MACE-MPA-0 (machine-learned potential) gives HfNbCAl (P6_3mc) a V/N of 15.8 Å³ per atom.
PET-OMAD-S+D3(BJ) (machine-learned potential) gives N3SO2F (Cc) (at 1.5 GPa) a V/N of 12.7 Å³ per atom.
rVV10 gives OsTlOCl4 (C2/m) a V/N of 22.3 Å³ per atom.
DFT (r2SCAN) gives ordered Zr0.75Ti0.25O2 (Fmm2) a V/N of 11.1 Å³ per atom.
DFT (r2SCAN) gives PdPtAuZn (F-43m) a V/N of 15.4 Å³ per atom.
DFT (r2SCAN) predicts that Li2Ti5Se8 (Cm) has a V/N of 19.4 Å³ per atom.
As measured, Rb3MgH5 (P4/ncc) has a volume of 22.23 Å³/atom (diffraction). DFT (r2SCAN) predicts that Rb3MgH5 (I4/mcm) has a V/N of 21.2 Å³ per atom.
DFT (LDA) predicts that ordered Ga0.75Al0.25P0.5As0.5 (R3m) has a V/N of 21.0 Å³ per atom.
DFT (r2SCAN) gives Tl5Y3S12 (C2/m) a V/N of 26.6 Å³ per atom.
DFT (r2SCAN) predicts that GaHfSbO6 (P4_2nm) has a V/N of 11.4 Å³ per atom.
MACE-MPA-0+D3(BJ) (machine-learned potential) gives MgIn2Se2S2 (C2) a V/N of 26.4 Å³ per atom.
DFT (r2SCAN) predicts that Ca5AuZn4 (P4/mmm) has a V/N of 24.2 Å³ per atom.
PET-MAD-S 1.6 (machine-learned potential) predicts that Ga2Al4P3Sb3 (Pmm2) has a V/N of 24.6 Å³ per atom.
DFT-PBEsol predicts that Sc3RhNi2 (P4/mmm) has a V/N of 15.6 Å³ per atom.
MACE-MPA-0 (machine-learned potential) predicts that Ti2NbSi3 (P-6m2) has a V/N of 15.3 Å³ per atom.
hybrid DFT (HSE06) gives MgHgO2 (R-3m) a V/N of 13.4 Å³ per atom.
vdW-DF-cx gives Ba2CuO2F (R-3m) (+1% biaxial strain in the (0001) plane) a V/N of 21.5 Å³ per atom.
DFT (r2SCAN) predicts that Mo2Fe3B2 (Cmmm) has a V/N of 11.1 Å³ per atom.
PET-MAD-S 1.6+D3(BJ) (machine-learned potential) predicts that Rb2PbZnF6 (Fm-3m) has a V/N of 17.2 Å³ per atom.
DFT (r2SCAN) predicts that Ca2CuIn (P63/m) has a V/N of 28.3 Å³ per atom.
DFT (r2SCAN) gives a random alloy of Fe0.75La0.25Pd3 (Pm-3m) a V/N of 15.4 Å³ per atom.
DFT (r2SCAN) predicts that BaSrSnS4 (P2_1/m) has a V/N of 28.8 Å³ per atom.
r2SCAN+rVV10 gives SiPN3 (P2_1) a V/N of 11.1 Å³ per atom.
PET-MAD-S 1.6 (machine-learned potential) predicts that ordered In0.25Al0.75P0.25As0.75 (Pmm2) (-2% uniaxial strain along [010]) has a V/N of 23.3 Å³ per atom.
As measured, unstrained AgTlSe2 (P-31m) has a volume of 28.01 Å³/atom (diffraction). DFT-PBEsol predicts that AgTlSe2 (R-3m) (+2.4% biaxial strain in the (11-20) plane) has a V/N of 23.0 Å³ per atom.
DFT (r2SCAN) gives Zr2Zn3Al3 (Pmmm) a V/N of 16.6 Å³ per atom.
hybrid DFT (HSE06) predicts that ordered Ga0.25Al0.75As0.75Sb0.25 (Cm) (-0.5% biaxial strain in the (100) plane) has a V/N of 24.2 Å³ per atom.
MACE-MPA-0 (machine-learned potential) predicts that SnSi2 (Imma) (-1.5% biaxial strain in the (001) plane) has a V/N of 24.4 Å³ per atom.
DFT (LDA) gives CaZnSi (I41md) a V/N of 19.9 Å³ per atom.
In the lab, Ba3SiO5 (I4/mcm) shows a volume of 16.62 Å³/atom (diffraction). SevenNet-0+D3(BJ) (machine-learned potential) gives Ba3SiO5 (P-43m) a V/N of 18.6 Å³ per atom.
In the lab, HfPo (P63/mmc) shows a volume of 23.95 Å³/atom (diffraction). DFT-PBEsol gives HfPo (P63/mmc) a V/N of 25.0 Å³ per atom.
DFT (r2SCAN) predicts that Tl2CrUS4 (P2/m) has a V/N of 24.2 Å³ per atom.